Calculated properties

formula  space group  system  theory  remark  result  measured
Ba4SrAu2O8  I4/mmm  electrons  HSE06 + spin-orbit coupling  -  Seebeck coefficient S at T = 900 K and doping concentration 1e+18 cm⁻³ -629 μV K⁻¹; Seebeck coefficient S at T = 900 K and doping concentration 1e+19 cm⁻³ -431 μV K⁻¹; Seebeck coefficient S at T = 900 K and doping concentration 1e+20 cm⁻³ -241 μV K⁻¹; Seebeck coefficient S at T = 900 K and doping concentration 1e+21 cm⁻³ -94 μV K⁻¹  -
Mg5Pt  Cmcm, no. 63  -  r²SCAN  -  DOS at the Fermi level 0.38 per eV per atom  -
LaPd6Cu6  Immm, no. 71  -  r²SCAN  -  imaginary part of the interband dielectric function at 3 eV 15; imaginary part of the interband dielectric function at 5 eV 5.7  -
Ba2AgPtO6  I4/m, no. 87  -  r²SCAN  -  4d-projected electron count per Ag site in the occupied bands 9.4; EF-referenced center of mass of the occupied Ag 4d partial DOS -3.27 eV; 5p-projected electron count per Ba site in the occupied bands 5.9; EF-referenced center of mass of the occupied Ba 5p partial DOS -10.99 eV; 5d-projected electron count per Pt site in the occupied bands 7.1; EF-referenced center of mass of the occupied Pt 5d partial DOS -5.27 eV  -
Zr4MnNiP2  Pm  -  r²SCAN  metallic, and in good metals electrons carry most of the heat  ratio of bulk to shear moduli (K/G) 1.71; longitudinal wave velocity 6.23 km s⁻¹; vt 3.57 km s⁻¹; average elastic wave velocity vm 3.97 km s⁻¹; ΘD 458 K; glass limit of κ_lat 1.1 W/(m K)  -
RbBePuSe3  P2_1/m, no. 11  -  r2SCAN+rVV10  -  volume magnetization μ0M 0.33 T  -
Mn3Ir  P6_3/mmc, no. 194  -  r²SCAN  -  shear modulus μ 56 GPa  -
Na4CdGe2Se6  C2  -  r²SCAN  -  hole effective mass along the b axis 2.0 m_e; hole effective mass at 9° from [10−1] 2.8 m_e; hole effective mass at 3° from [101] 3.0 m_e  -
Sc2Ni2Si  Immm, no. 71  -  r²SCAN  metallic, and in good metals electrons carry most of the heat  electronic contribution to the thermal conductivity at 300 K (Wiedemann–Franz law) 24 W/(m K); ratio of bulk to shear moduli (K/G) 2.76; longitudinal wave velocity 6.14 km s⁻¹; vt 3.03 km s⁻¹; average elastic wave velocity vm 3.41 km s⁻¹; ΘD 409 K; glass limit of κ_lat 1.1 W/(m K)  -
Mg4P6N12S (100) surface  I-43m, no. 217  outermost layer a half layer of P, subsurface 2 Mg, from the bulk band edges  r²SCAN  -  E_vac − E_CBM 0.87 eV  -
MnCo2Sn  Fm-3m, no. 225  (001)-plane biaxial strain: +3%  DFT-LDA  -  total magnetic moment per atom 1.25 μB/atom  MnCo2Sn (Fm-3m): net moment 1.26 μB/atom (at 5 K, by SQUID magnetometry, on a polycrystal)
Au(100)/PbClF(001) interface  -  -  r2SCAN+rVV10  this method failed a lab check: work of separation  work of separation 0.496 J/m2  -